Calculated properties

- BaMg2Bi2 (P-3m1): HSE06 calculated lowest direct bandgap 1.06 eV
- ScIr2 on ZnTe(001): r²SCAN with HSE06 band edges (remark: this method failed its lab check) Schottky barrier height for electrons 1.26 eV, Schottky barrier height for holes 0.70 eV
- Sr₂VWO₆ (C2/m): r²SCAN+U electric field gradient Vzz at Sr -1.89 ×10²¹ V/m², EFG asymmetry parameter η at the Sr site 0.68, magnitude of CQ(Sr) 14.0 MHz, highest pure quadrupole resonance frequency of strontium 2.24 MHz, electric field gradient Vzz at V -5.94 ×10²¹ V/m², EFG asymmetry parameter η at the V site 0.30
- tetragonal Cd₃P₂: r²SCAN0 calculated lowest direct bandgap 1.56 eV [lab value: band gap = 0.55 eV (bulk)]
- Eu₃AsBr₃ (Pm3̄m): r²SCAN+rVV10 μ_Eu 6.86 Bohr magnetons, μ_As -0.13 Bohr magnetons
- spinel ZnIn₂O₄ (Fd3̄m), at 600 kelvin: r²SCAN phonon frequency below which 50% of the heat is carried 53 cm-1, phonon frequency below which 90% of the heat is carried 136 cm-1
- C₁₈H₁₈BNO (P1̄): r²SCAN+rVV10 shifted to the HSE06 gap n (λ = 589 nm, E at 32° to b) 1.75, 589 nm refractive index along an indicatrix axis inclined at 16° to a 1.81, refractive index at 15° from [001] at a wavelength of 589 nm 2.01
- YMn₂Si₂(100) surface (I4/mmm), slab thickness = 5.8 Å: HSE12 D(E) averaged from about 0.2 eV below to about 0.2 eV above EF 0.334 states/eV per atom, spin polarization P close to the Fermi level 17.37 %, largest single-site spin moment (m_max) 3.784 Bohr magnetons
- TlAs (F4̄3m): r²SCAN+rVV10 calculated band gap 0.00 eV
- Eu₃BeO₅ (Pnma): r²SCAN volume per atom 12.2 Å^3/atom [lab value: Eu3BeO5 (P21/c): volume = 12.28 Å³/atom (diffraction)]
- Y₂Ir₃Al₉ (Cmcm): r²SCAN perceptual lightness L* 74, CIELAB a* -3, b* coordinate in CIELAB colour space -1, C* (CIELAB color) 3
- NbPd₆Ga (P4/mmm): r²SCAN reflection dip wavelength λ_dip 660 nm, reflectivity at the dip 59 %
- Ti2Pd4In3 (C2/m): r²SCAN 46 component of the elastic stiffness tensor in Voigt notation -13.9 GPa
- TiV₂Se₄(201̄) surface (C2/m), terminated by Se over VSe: r²SCAN work function φ 4.71 eV
- Bi₃O₂S₃ (I4/mmm), n-type carriers: HSE06 with spin–orbit coupling S (300 K, doping 1e+18 cm⁻³) -428 uV/K, S (300 K, doping 1e+19 cm⁻³) -231 uV/K, S (300 K, doping 1e+20 cm⁻³) -62 uV/K
- CdBeTe2 (I-42d), Te on Cd's site, in the growth that favours it most: r²SCAN+rVV10 with HSE06 band edges formation energy at the VBM for charge state +2 0.88 eV, formation energy at the VBM for charge state +1 0.98 eV, formation energy at the VBM for charge state 0 1.56 eV, formation energy at the VBM for charge state -1 3.09 eV, formation energy at the VBM for charge state -2 4.99 eV